DFT results

compound & symmetry & case & functional & remark & result & experiment \\
\hline
orthorhombic La$_{3}$Ga$_{11}$ & Immm & - & r2SCAN & - & d$_{NN}$(Ga–Ga) 2.57 Å; shortest La–Ga distance 3.19 Å & - \\
CaGe2VO6 & C2/c & - & r²SCAN+U shifted to the HSE06 gap & - & calculated offset of the absorption onset above the band gap 0.34 eV; energy at which direct absorption first reaches 10 per micrometre 5.43 eV; α at 589 nm (direct transitions only) 1.6 per μm; limiting efficiency of a 0.5-micrometre-thick solar cell based on the direct absorption spectrum 20.7 % & - \\
orthorhombic Sr$_{2}$TaN$_{3}$ & Cmc2$_{1}$ & - & r2SCAN & - & electron polaron coupling constant α 1.35; e⁻ polaron binding energy 76 meV; electron effective mass including polaronic renormalisation 0.70 m0; Fröhlich α (holes) 3.70; polaronic binding energy of a hole 215 meV; effective mass of the hole polaron 9.8 m0 & - \\
α-neodymium metaborate & - & CB electrons & r²SCAN + SOC & - & Seebeck coefficient (1e+18 cm⁻³ doping, 300 K) -716 μV/K; Seebeck coefficient (1e+19 cm⁻³ doping, 300 K) -518 μV/K; Seebeck coefficient (1e+20 cm⁻³ doping, 300 K) -319 μV/K; Seebeck coefficient (1e+21 cm⁻³ doping, 300 K) -125 μV/K & - \\
chalcopyrite MgSnAs2 & I-42d & - & HSE06 & - & calculated band-gap energy 1.30 eV & - \\
K2HgCl4·H2O & Pbam & (101) surface, ending in K over KH, from the bulk band edges & HSE06 & - & surface electron affinity χ 2.98 eV & - \\
monoclinic zirconia & - & C–Ti defect pair (CO–TiZr) & HSE06 & the host may rearrange around C_O–Ti_Zr(+6); C_O–Ti_Zr(+6) may not be converged & (6+/4+) transition level above the valence band 2.30 eV; (6+/4+) transition level below the conduction band 2.91 eV & - \\
monoclinic Rb(UO$_{2}$)$_{2}$(C$_{2}$O$_{4}$)$_{2}$(OH)·2H$_{2}$O & P2$_{1}$/m & - & HSE06 & - & calculated minimum direct band gap 4.43 eV; calculated electronic band gap E$_{g}$ with SOC included 4.11 eV; calculated smallest direct gap including spin–orbit coupling (SOC) 4.11 eV & - \\
cubic Pd$_{3}$Zn & Pm-3m & - & WC & - & average DOS within approximately ±0.2 eV of the Fermi level 1.020 states/eV per atom; Fermi-surface average of v$_{F}$ 3.599 10⁵ m/s & - \\
chalcopyrite silver aluminum selenide & I-42d & under biaxial strain of +1% in the (001) plane, other dimensions fixed & r2SCAN & - & calculated band-gap energy 1.72 eV & unstrained AgAlSe2 (I-42d): band gap = 2.55 eV \\
tetragonal PdAgAu & I4mm & - & r2SCAN & - & Fermi-level DOS including spin-orbit effects 0.37 per eV per atom & - \\
rhombohedral Na$_{4}$ScPu$_{3}$Se$_{8}$ & R-3m & - & r²SCAN+rVV10 & - & magnetic moment 0.94 μ_B/atom & - \\
hexagonal K$_{6}$CoSe$_{4}$ & P6$_{3}$mc & temperature: 300 K & r²SCAN+rVV10 & - & lattice contribution to the thermal conductivity 1.0 W/m·K; isotopically pure κ$_{ph}$ 1.0 W/m·K; lattice thermal conductivity κ$_{L}$ for 100 nm grains 0.82 W/m·K; phonon thermal diffusivity 0.79 mm²/s; constant-volume heat capacity 1.28 MJ/(m³ K); anharmonic linewidth/frequency (heat-capacity-weighted, %) 2.5 & - \\
tetragonal Nb$_{2}$Ir$_{9}$Cu & P4/mmm & - & r2SCAN & - & E$_{f}$ -0.40 eV atom⁻¹ & - \\
monoclinic zirconium tetrafluoride & P2$_{1}$/c & CB electrons & r²SCAN + SOC & - & maximum S²σ/τ at 300 K 7.2 ×10¹⁰ W/(m K² s); maximum S²σ/τ at 600 K 17 ×10¹⁰ W/(m K² s); maximum S²σ/τ at 900 K 22 ×10¹⁰ W/(m K² s) & - \\
BiCu3S3 & P212121 & interstitial H, in the growth that favours it most & r²SCAN with HSE06 band edges & - & midgap formation energy 1.63 eV & - \\